DFT results

rhombohedral bismuth (space group R-3m, No. 166) by r²SCAN-L => average volume per atom 37.6 Å³ per atom [observed: volume = 34.99 Å³/atom (4 K, diffraction)]
AuSe (space group C2/m) by GGA-PBEsol => average volume per atom 22.3 Å³ per atom [observed: volume = 23.02 Å³/atom (diffraction)]
Nb5Pb (space group Cmmm, No. 65) by HSE => average volume per atom 18.6 Å³ per atom
NaBa2Cu3S5 (space group C2/m, No. 12) by r²SCAN => average volume per atom 21.3 Å³ per atom [observed: volume = 21.12 Å³/atom (150 K, diffraction)]
GaHfTe (space group P4/nmm, No. 129) by r²SCAN+D4 => average volume per atom 21.2 Å³ per atom
La4Au3Zn (space group P4/mmm), at 8 GPa by WC => average volume per atom 22.9 Å³ per atom
ScNi2Zn2 (space group C2/m, No. 12) by r²SCAN => average volume per atom 13.7 Å³ per atom
PtInF6 (space group C2/m, No. 12) by r²SCAN+rVV10 => average volume per atom 13.9 Å³ per atom